DFT results

| formula | space group | case | functional | remark | result | lab value |
|---|---|---|---|---|---|---|
| NiLa<sub>3</sub> | Pnma | - | BEEF-vdW | - | unit-cell parameter a 7.225 Å; lattice constant b 10.276 Å; c lattice constant 6.635 Å | - |
| ZrTi<sub>2</sub>PbO<sub>6</sub> | Fm-3m | at 8 GPa | r²SCAN | - | unit-cell parameter a 7.691 Å; density ρ 7.157 g/cc; average nearest-neighbor distance 2.082 Å; Zr-site bond length averaged over the 12 nearest neighbours 2.719 Å | - |
| PdAuGa2 | P4/mmm | - | r²SCAN | doubtful: the k-mesh, or the interpolation on it, may be too coarse | unit-cell parameter a 3.158 Å; c lattice constant 6.290 Å | - |
| FeRu<sub>2</sub>Nb | I4/mmm | - | r²SCAN | - | unit-cell parameter a 4.351 Å; c lattice constant 6.151 Å; density ρ 10.01 g/cc; average nearest-neighbor distance 2.664 Å; mean nearest-neighbour (NN) distance of iron for a coordination number of 8 2.664 Å | - |
| TiPt<sub>3</sub>TeSe<sub>7</sub> | Cm | - | r2SCAN+D3(BJ) | - | unit-cell parameter a 11.62 Å; lattice constant b 7.389 Å; c lattice constant 8.437 Å; density ρ 8.047 g/cc; average nearest-neighbor distance 2.496 Å; interaxial angle β in the conventional cell 131.5 degrees | - |
| CdBH<sub>5</sub> | C2/c | - | HSE | - | unit-cell parameter a 6.772 Å; lattice constant b 7.366 Å; c lattice constant 6.667 Å; density ρ 2.904 g/cc; average nearest-neighbor distance 1.402 Å; interaxial angle β in the conventional cell 118.1 degrees | - |
| rhodochrosite (manganous carbonate) | R-3c | - | BLYP | - | unit-cell parameter a 4.849 Å; c lattice constant 16.058 Å | a = 4.768, c = 15.635 Å (rhodochrosite, single crystal, X-ray diffraction) |
| COSe | R3m | - | HSE06+D3 | - | unit-cell parameter a 6.649 Å; c lattice constant 6.036 Å; density ρ 2.306 g/cc; average nearest-neighbor distance 1.340 Å; minimum first-shell coordination distance d<sub>min</sub> of C 1.159 Å; longest C–X distance (X = first-shell neighbor) 1.159 Å | - |
| Cu3SbTe4 | Pmn21 | - | r²SCAN | - | unit-cell parameter a 8.566 Å; lattice constant b 7.359 Å; c lattice constant 7.068 Å; density ρ 6.133 g/cc; average nearest-neighbor distance 2.588 Å; shortest interatomic distance 2.548 Å | - |
| Au2GeSe3 | Cmc21 | -0.75% biaxial strain in the (100) plane | r2SCAN+D3(BJ) | - | unit-cell parameter a 11.92 Å; lattice constant b 8.172 Å; c lattice constant 6.306 Å; density ρ 7.605 g/cc; average nearest-neighbor distance 2.388 Å; minimum first-shell coordination distance d<sub>min</sub> of Au 2.433 Å | - |
| Rh6B2Sn3Bi2 | P-62m | Fe substituting for Rh, 1 in 12 | r²SCAN | - | unit-cell parameter a 6.665 Å; c lattice constant 5.621 Å; avg. dopant–NN distance (2 neighbors) 2.066 Å; relative change in volume per atom -1.165 % | - |
| InPd<sub>2</sub>Pt<sub>3</sub> | Fddd | at 2.5 GPa | r²SCAN | - | unit-cell parameter a 5.663 Å; lattice constant b 7.866 Å; c lattice constant 16.83 Å; density ρ 16.17 g/cc; average nearest-neighbor distance 2.766 Å; minimum first-shell coordination distance d<sub>min</sub> of In 2.780 Å | - |
| TaBiO<sub>4</sub> | P-4m2 | - | r²SCAN | - | unit-cell parameter a 3.584 Å; c lattice constant 5.801 Å; density ρ 10.12 g/cc; average nearest-neighbor distance 2.129 Å | TaBiO4 (phase not stated): density 9.149 g/cm³ (from XRD lattice parameters) |
| AlInCdSe<sub>3</sub>Te | P1 | - | r²SCAN | - | unit-cell parameter a 5.887 Å; lattice constant b 5.966 Å; c lattice constant 7.098 Å; density ρ 5.014 g/cc; average nearest-neighbor distance 2.506 Å; minimum first-shell coordination distance d<sub>min</sub> of Al 2.406 Å | - |
| TiIn<sub>2</sub>ZnO<sub>6</sub> | R3 | Se<sub>O</sub> center (3-fold site), 1 in 24 | r²SCAN | - | unit-cell parameter a 5.396 Å; c lattice constant 14.91 Å; ⟨d<sub>NN</sub>⟩ at the dopant site 2.461 Å; relative change in volume per atom 7.730 % | - |
| Al<sub>2</sub>CaTe<sub>4</sub> | P4/nbm | +1% biaxial strain in the (001) plane | r²SCAN | - | unit-cell parameter a 8.241 Å; c lattice constant 6.708 Å; density ρ 4.406 g/cc; average nearest-neighbor distance 2.746 Å; minimum first-shell coordination distance d<sub>min</sub> of Al 2.621 Å; longest Al–X distance (X = first-shell neighbor) 2.651 Å | - |
| CeSH | P6<sub>3</sub>/mmc | - | GGA-PBEsol | - | unit-cell parameter a 3.881 Å; c lattice constant 7.297 Å; density ρ 6.042 g/cc; average nearest-neighbor distance 2.457 Å | - |
| β-NaFeO2-type GaLiSe<sub>2</sub> | - | - | GGA-PBE | - | unit-cell parameter a 6.958 Å; lattice constant b 8.343 Å; c lattice constant 6.658 Å | a = 6.832, b = 8.237, c = 6.535 Å (diffraction, on the paper's own axes) |
| CuInSiO4 | Imma | - | r²SCAN | - | unit-cell parameter a 5.727 Å; lattice constant b 6.983 Å; c lattice constant 7.714 Å; density ρ 5.823 g/cc; average nearest-neighbor distance 1.743 Å | - |
| In<sub>2</sub>Co | Fddd | - | GGA-PBEsol | - | unit-cell parameter a 5.149 Å; lattice constant b 9.378 Å; c lattice constant 17.57 Å; density ρ 9.036 g/cc; average nearest-neighbor distance 2.646 Å | a = 5.282, b = 9.402, c = 17.846 Å (diffraction, on the paper's own axes), density 8.68 g/cm³ (CuMg2 type) |
| wolframite-type TaGaO<sub>4</sub> | - | +1% uniaxial strain along [100] | r²SCAN | - | unit-cell parameter a 4.640 Å; lattice constant b 5.552 Å; c lattice constant 4.950 Å; density ρ 8.194 g/cc; average nearest-neighbor distance 1.928 Å; minimum first-shell coordination distance d<sub>min</sub> of Ga 1.955 Å | TaGaO4 (P2/c): a = 4.592, b = 5.569, c = 4.965 Å (powder, Rietveld refinement, on the paper's own axes) |
| GaCdSbTe | Cm | - | HSE | - | unit-cell parameter a 7.707 Å; lattice constant b 4.450 Å; c lattice constant 7.879 Å; density ρ 5.611 g/cc; average nearest-neighbor distance 2.711 Å; mean nearest-neighbour (NN) distance of gallium for a coordination number of 4 2.690 Å | - |
| W<sub>3</sub>NbS<sub>3</sub>Se<sub>5</sub> | P3m1 | at 1 GPa | r2SCAN+D3(BJ) | - | unit-cell parameter a 3.273 Å; c lattice constant 25.15 Å; density ρ 8.082 g/cc; average nearest-neighbor distance 2.491 Å | - |
| C | Fd-3m | - | r2SCAN+D4 | - | unit-cell parameter a 3.555 Å | a = 3.567 Å (diamond, natural diamond) |
| Ta4AlC3 | P63/mmc | - | r²SCAN | - | unit-cell parameter a 3.089 Å; c lattice constant 24.614 Å | a = 3.087, c = 23.7 Å (β (413 MAX phase)) |
| CoAg | P-3m1 | - | r²SCAN | - | unit-cell parameter a 2.713 Å; c lattice constant 8.889 Å; density ρ 9.776 g/cc; average nearest-neighbor distance 2.544 Å; shortest interatomic distance 2.376 Å | - |
| PtAu2 | P-3m1 | - | r²SCAN | - | unit-cell parameter a 2.845 Å; c lattice constant 7.135 Å; density ρ 19.56 g/cc; average nearest-neighbor distance 2.845 Å; mean nearest-neighbour (NN) distance of gold for a coordination number of 12 2.872 Å | - |
| In<sub>2</sub>AsN | P4/mmm | at 8 GPa | r²SCAN | - | unit-cell parameter a 3.638 Å; c lattice constant 5.113 Å; density ρ 7.817 g/cc; average nearest-neighbor distance 2.557 Å; minimum first-shell coordination distance d<sub>min</sub> of In 2.557 Å; longest In–X distance (X = first-shell neighbor) 2.572 Å | - |
| Cd<sub>2</sub>BaO<sub>3</sub> | Immm | - | r²SCAN | - | unit-cell parameter a 3.585 Å; lattice constant b 4.602 Å; c lattice constant 11.66 Å; density ρ 7.079 g/cc; average nearest-neighbor distance 2.332 Å; mean nearest-neighbour (NN) distance of cadmium for a coordination number of 5 2.273 Å | - |
| ZnErCsTe<sub>3</sub> | Cmcm | - | r2SCANh | - | unit-cell parameter a 4.391 Å; lattice constant b 17.089 Å; c lattice constant 11.619 Å | a = 4.36, b = 16.706, c = 11.534 Å (153 K, diffraction, on the paper's own axes) |
| AuNb<sub>3</sub> | Pm-3n | - | r2SCANh | - | unit-cell parameter a 5.214 Å | a = 5.203 Å (A15, arc-melted, annealed 1 week at 1400 C) |
| Pd<sub>4</sub>LaSe<sub>2</sub> | P4<sub>2</sub>/mnm | Ba<sub>La</sub> center, 1 in 4 | r²SCAN | - | unit-cell parameter a 7.886 Å; c lattice constant 4.176 Å; avg. dopant–NN distance (18 neighbors) 3.432 Å; relative change in volume per atom 1.417 % | - |